Simulation summary

compound, space group, system, lab value, method, result
CrO4Zn, "Cmcm, No. 63", absolute temperature 300 K, -, DFT-r2SCAN, frequency below which phonons contribute 50% of κL 72 cm^-1; frequency below which phonons contribute 90% of κL 191 cm^-1
CuGe3NiO8, "Cm, No. 8", -, -, DFT-PBEsol, B0 156 GPa
ZnSiSbAs, I212121, -, -, DFT-PBEsol, "modulus of rigidity (Hill average) 36.30 GPa; Hill Young's modulus EH 91.67 GPa; ν_VRH 0.263; aggregate compressional wave velocity VP 4.758 km/s; speed of sound (shear waves, polycrystal) 2.700 km/s"
C28H12F4N4O2S2, "P-1, No. 2", -, "volume 11.58 Å³/atom (298 K, diffraction)", r²SCAN+rVV10, cell volume per atom 10.8 Å^3/atom